Computed values

Mg<sub>6</sub>Se<sub>5</sub>O (P31m) | PET-OMAD-S+D3(BJ) (machine-learned potential) | average κ<sub>L</sub> at 300 K 3.906 W m-1 K-1 | lattice thermal conductivity κ<sub>⊥</sub> (normal to c) at 300 K 3.868 W m-1 K-1 | lattice thermal conductivity in the c direction at 300 K 3.983 W m-1 K-1 | mean phonon thermal conductivity κ<sub>ph</sub> at 300 K, excluding phonon-isotope scattering 4.008 W m-1 K-1
Cd<sub>2</sub>BaO<sub>3</sub> (P-3m1) | DFT (PBEsol) (remark: doubtful: two programs disagree under PBEsol) | average κ<sub>L</sub> at 300 K 2.343 W m-1 K-1 | lattice thermal conductivity κ<sub>⊥</sub> (normal to c) at 300 K 2.178 W m-1 K-1 | mean phonon thermal conductivity κ<sub>ph</sub> at 300 K, excluding phonon-isotope scattering 2.351 W m-1 K-1
CdCaF<sub>4</sub> (Pmmn), 2 + 2 superlattice | DFT (r2SCAN) | average κ<sub>L</sub> at 300 K 3.937 W m-1 K-1 | mean phonon thermal conductivity κ<sub>ph</sub> at 300 K, excluding phonon-isotope scattering 3.946 W m-1 K-1
tetragonal MoBaO<sub>4</sub> | DFT (r2SCAN) | average κ<sub>L</sub> at 300 K 2.599 W m-1 K-1 | lattice thermal conductivity κ<sub>⊥</sub> (normal to c) at 300 K 2.770 W m-1 K-1 | lattice thermal conductivity in the c direction at 300 K 2.256 W m-1 K-1 | mean phonon thermal conductivity κ<sub>ph</sub> at 300 K, excluding phonon-isotope scattering 2.618 W m-1 K-1
rock-salt BaO (Fm-3m), at 1 GPa | DFT (r2SCAN) | average κ<sub>L</sub> at 300 K 4.328 W m-1 K-1 | mean phonon thermal conductivity κ<sub>ph</sub> at 300 K, excluding phonon-isotope scattering 4.335 W m-1 K-1; vs measured: BaO (Fm-3m) at ambient pressure: thermal conductivity 3 W/(m K) (300 K, experimental value quoted from Landolt-Börnstein)
SnGeSeTe (R3m), at 1 GPa | PET-OMat-S (machine-learned potential) | average κ<sub>L</sub> at 300 K 1.928 W m-1 K-1 | lattice thermal conductivity κ<sub>⊥</sub> (normal to c) at 300 K 2.088 W m-1 K-1 | lattice thermal conductivity in the c direction at 300 K 1.608 W m-1 K-1 | mean phonon thermal conductivity κ<sub>ph</sub> at 300 K, excluding phonon-isotope scattering 1.951 W m-1 K-1